## CdAl₄As₄Se [R3m]
GGA-PBEsol results
volume per atom: 23.7 Å³ per atom

## ordered Hg₀.₂Cd₀.₈O [I4/m]
r²SCAN results
imaginary part of the interband dielectric function at 0.5 eV: 0.98
imaginary part of the interband dielectric function at 0.75 eV: 0.19
imaginary part of the interband dielectric function at 1 eV: 0.07
imaginary part of the interband dielectric function at 1.25 eV: 0.06
imaginary part of the interband dielectric function at 1.5 eV: 0.38
imaginary part of the interband dielectric function at 2 eV: 2.8

## Na2IrO3 [C2/m]
r²SCAN results
D(EF): 0.11 per eV per atom

## Co-Ga compound Co₂Ga₃ [P3̄m1]
r2SCAN + SOC results
cobalt orbital moment m_orb for S ∥ c: 0.042 Bohr magnetons
μ_orb of Co (spins ∥ a): 0.045 Bohr magnetons

## Ir-Ru compound IrRu₈ [I4/mmm]
LDA results
DOS within ~0.2 eV of EF: 1.053 states/eV per atom

## Sr₄NiRh₃O₁₂ (strontium nickel rhodium oxide) [Im3̄m]
r2SCAN+U results
imaginary part of the interband dielectric function at 3 eV: 2.9
imaginary part of the interband dielectric function at 5 eV: 4.9

## Mo₂OsTe₄ (molybdenum osmium telluride) [P1̄]
r2SCAN+rVV10 results
calculated band gap: 0.50 eV

## V-Fe-Al compound VFe₅Al₂ [I4/mmm]
r²SCAN results
L*: 79
a* (CIELAB colour): -1
b* value: -2
C*: 2

## LuSb2O4Cl [P4/mmm]
HSE results
calculated band gap: 1.80 eV

## Ba₃NF₃ [P2₁/m], conduction electrons
r2SCAN + SOC results
Seebeck coefficient α for a doping density of 1e+18/cm³ at 300 K: -512 μV K⁻¹
Seebeck coefficient α for a doping density of 1e+19/cm³ at 300 K: -314 μV K⁻¹
Seebeck coefficient α for a doping density of 1e+20/cm³ at 300 K: -127 μV K⁻¹
Seebeck coefficient α for a doping density of 1e+21/cm³ at 300 K: -27 μV K⁻¹

## mawbyite (PbFe₂(AsO₄)₂(OH)₂)
r2SCAN+U results
specific heat capacity at constant volume cV (T = 298 K): 0.464 kJ/(kg K)

## amorphous hafnium zirconium scandium oxide (Hf₀.₄₅Zr₀.₃₇Sc₀.₁₈O₁.₉₁)
r2SCAN+rVV10 results
remark: a learned potential made the glass; this method failed its lab check; its conductivities tend to be low
Allen–Feldman κ at 600 K: 1.11 W/(m K)

## MgCd₃S₃Te [Pmn2₁]
r2SCAN+D4 results
remark: without LO-TO splitting
highest-frequency Γ mode without LO–TO splitting: 347 cm^-1

## Ba₃In₂O₆ (barium indium oxide) [I4/mmm], nitrogen substituting for oxygen (NO), 8g site at (0, 0.5, 0.08)
r2SCAN with HSE06 band edges results
transition level ε(+1/0) measured from the VBM: 0.59 eV
donor ionization energy (+1/0): 1.50 eV
acceptor ionization energy (0/-1): 1.94 eV
transition level ε(0/-1) measured down from the CBM: 0.16 eV

## CdBeTe₂ (cadmium beryllium telluride) [P4̄m2]
HSE results
ε_inf: 7.06
n: 2.66
birefringence Δn: 0.060
electronic zero-frequency reflectivity R(0): 0.205
electronic polarizability: 17.9 Å³ per formula unit

## HfZrO4 [Pc], Mg on Hf's site next to Y on Hf's site, an ordered alloy
HSE results
remark: Mg_Hf–Y_Hf(-3) can rearrange into a lower defect; Mg_Hf–Y_Hf can rearrange into a lower defect
spin magnetic moment in the -3 charge state: 0 Bohr magnetons

## amorphous Si74Al26 oxide
a learned potential results
volumetric mass density: 2.301 g/cc
number of atoms per unit volume: 68.909 atoms/nm³
average cation CN: 4.033

## FeNi₂Te₄ (iron nickel telluride) [C2/m], (001)-plane biaxial strain: +2%
GGA-PBEsol results
volume per atom: 19.6 Å³ per atom

## alpha-ZnP2 [P43212]
HSE results
calculated smallest direct band-gap energy Eg,dir: 2.28 eV
observed: smallest direct gap 2.46 eV (optical spectra)

## AgCoSe₂ (silver cobalt selenide) [R3m]
r²SCAN results
principal component of the electric field gradient at the silver site: -10.3 ×10²¹ V/m²
EFG asymmetry (Ag): 0.00
principal component of the electric field gradient at the cobalt site: 2.81 ×10²¹ V/m²
EFG asymmetry (Co): 0.00
size of the Co NMR quadrupolar coupling CQ: 28.5 MHz
max. NQR freq. (Co): 6.11 MHz

## La3Bi7 [Cmmm]
r²SCAN results
width of the hyperbolic energy window: 0.00 eV
chroma: 2
lightness L*: 81
CIELAB a*: 0.00
yellowness (b*): -2
lowest plasma energy ħω_p over all polarisations: 3.45 eV

## Mn-Pd-Cu-Ni compound MnPd₄Cu₃Ni [Fmm2], pressurized to 2 GPa
GGA-PBEsol results
net spin moment: 0.51 μ_B/atom

## V-Zn compound VZn₂ [Cmcm]
r²SCAN results
net spin moment: 0.00 μ_B/atom

## Ca2Cu4AlSi3 [P-4m2]
r²SCAN results
unscreened intraband plasma energy: 5.83 eV
smallest principal Drude plasma energy ħω_p: 5.77 eV
lowest plasmon energy: 15.15 eV
−ε′/ε″ (633 nm): 0.41
solar absorptivity of the opaque material: 37 %
VLT (10 nm film): 40 %

## amorphous La2O3, Yb on La's site, mean over sites
HSE results
remark: this method missed its lab check; a learned potential made the glass; only 1 of 6 sites gave a value
vertical charge transition level above the VBM, charge 0 to +1: -0.24 eV
vertical charge transition level below the CBM, charge 0 to +1: 4.87 eV

## SnBi2As3 [I4/mmm]
r2SCAN+rVV10 results
principal component of the electric field gradient at the tin site: -1.65 ×10²¹ V/m²
EFG asymmetry (Sn): 0.00
principal component of the electric field gradient at the bismuth site: -2.92 ×10²¹ V/m²
EFG asymmetry (Bi): 0.00
size of the Bi NMR quadrupolar coupling CQ: 29.8 MHz
max. NQR freq. (Bi): 4.96 MHz

## SrCaLaSbO₆ [P1̄]
r²SCAN results
⟨q_Bader⟩(Sr): 1.61 e
⟨q_Bader⟩(Ca): 1.61 e
⟨q_Bader⟩(La): 2.12 e
⟨q_Bader⟩(Sb): 3.03 e
⟨q_Bader⟩(O): -1.39 e

## SrPr₂Sc₂O₇ (strontium praseodymium scandium oxide) [I4/mmm]
r²SCAN results
⟨q_Bader⟩(Sr): 1.63 e
⟨q_Bader⟩(Pr): 2.16 e
⟨q_Bader⟩(Sc): 2.05 e
⟨q_Bader⟩(O): -1.44 e

## YPd2Pt [P4/mmm]
r²SCAN results
enthalpy of formation: -0.95 eV per atom

## Cs₂KSb₂Cl₉ [P3̄m1]
r2SCAN+rVV10 results
energy separation ΔE to the next valence band: 1.90 eV

## Sr₂ZnInN (strontium zinc indium nitride) [P2₁/m]
r2SCAN+rVV10 results
compression modulus: 41 GPa

## BiSnBS4 [P21], Bi on Sn's site, in the growth that favours it most
r2SCAN+rVV10 with HSE06 band edges results
remark: further charges may be stable
defect formation enthalpy with the Fermi energy at midgap: 0.34 eV